Calculated properties

Crystal  Space group  expt.  Functional  Remark  Result
B2NP  #156  -  DFT-LDA  -  hole effective mass (harmonic mean over directions) 0.330 m0; shear modulus (VRH average) 205.2 GPa; Hill Young's modulus EH 474.4 GPa; c11 494.5 GPa; c12 88.89 GPa
BP doped to 10^19 cm⁻³ with beryllium and grown at 1100 °C with the anion chemical potential a fraction 0.5 of the way from the anion-poor to the anion-rich limit  -  -  Ours   (r²SCAN)  -  log10 of the hole concentration in cm⁻³ 18.85; supersaturation expressed as a chemical potential difference -0.0696 eV
Ce2N2Te  #164  -  DFT (r2SCAN)  -  magnetic moment per atom 0.00 μB/atom
Tl2BrF  #140  -  r²SCAN+rVV10  -  enthalpy of formation -1.36 eV per atom
TiNbCN  #25  -  DFT (PBEsol)  without LO-TO splitting  top zone-centre optical mode 600 cm⁻¹
HfO2  P42/nmc  HfO2 (P21/c): volume = 11.53 Å³/atom (diffraction)  DFT (PBEsol)  -  V/N 10.9 Å³/atom
wurtzite-derived Zn3MoN4  -  -  DFT (r2SCAN)  -  density 5.97 g/cm3; decomposition energy ΔEd (compound minus competing phases) -128 meV atom⁻¹; cohesive energy Ec 4.01 eV per atom
NaAlTe2  #140  -  r²SCAN+rVV10  -  V/N 28.7 Å³/atom